Calculated properties

WO$_{2}$ (No. 160) | DFT-LDA | volume 10.9 Å3/atom; vs experiment: WO2 (P21/c): volume = 11.09 Å³/atom (diffraction)
FrLi2Bi (Pmmn) | r2SCAN+rVV10 | volume 33.8 Å3/atom
PdNi2Al (P4/mmm), -1.5% uniaxial strain along [001] | HSE06 hybrid DFT | volume 12.6 Å3/atom
Cs$_{2}$MnBr$_{4}$ (No. 134) | r2SCAN meta-GGA | volume 40.4 Å3/atom; vs experiment: Cs2MnBr4 (Pnma): volume = 38.27 Å³/atom (diffraction)
Mg2In6N (Fm-3m) | DFT (PBEsol) | volume 22.9 Å3/atom
W$_{2}$Au$_{10}$Zn$_{3}$Pd (No. 38) | r2SCAN meta-GGA | volume 16.5 Å3/atom
TlCuZrTe$_{2}$S (No. 63) | r2SCAN+rVV10 | volume 25.1 Å3/atom
Ti$_{2}$CuAl$_{3}$ (No. 166) | HSE06 hybrid DFT | volume 15.2 Å3/atom
HfSnS$_{2}$Se$_{2}$ (No. 8) | HSE06+D3(BJ) | volume 23.2 Å3/atom
Y$_{3}$CrPt$_{12}$ (No. 123) | r2SCAN meta-GGA | volume 16.6 Å3/atom
Na$_{3}$YPu$_{2}$Se$_{6}$ (No. 12) | r2SCAN+rVV10 | volume 26.0 Å3/atom
LiFeSe2 (Cm) | r2SCAN+rVV10 | volume 22.7 Å3/atom